Computed values

* orthorhombic terbium manganite [No. 62]: r2SCAN+U shifted to the HSE06 gap static index of refraction (electronic only) 2.24, electronic contribution to the dielectric constant 5.02, n at 589 nm 2.39, zero-frequency electronic birefringence Δn(0) 0.127, birefringence at a wavelength of 589 nm 0.213, optical absorption edge at 1 μm⁻¹ (direct transitions only) 2.67 eV [experiment: electronic permittivity 5.07 (orthorhombic distorted perovskite, single crystal, along a, infrared reflectivity)]
* monoclinic C6H16BrN [No. 4]: r2SCAN+rVV10 shifted to the HSE06 gap static index of refraction (electronic only) 1.60, electronic contribution to the dielectric constant 2.55, n at 589 nm 1.61, zero-frequency electronic birefringence Δn(0) 0.013, birefringence at a wavelength of 589 nm 0.014, Abbe number Vd 53
* tetragonal KBaPuO4 [No. 107]: r2SCAN shifted to the HSE06 gap static index of refraction (electronic only) 1.94, electronic contribution to the dielectric constant 3.75, n at 589 nm 1.99, zero-frequency electronic birefringence Δn(0) 0.131, birefringence at a wavelength of 589 nm 0.138, Abbe number Vd 21
* rhombohedral Li2PtI6 [No. 148]: r2SCAN+rVV10 shifted to the HSE06 gap static index of refraction (electronic only) 2.58, electronic contribution to the dielectric constant 6.66, n at 589 nm 3.72, zero-frequency electronic birefringence Δn(0) 0.019, birefringence at a wavelength of 589 nm 0.085, optical absorption edge at 1 μm⁻¹ (direct transitions only) 2.10 eV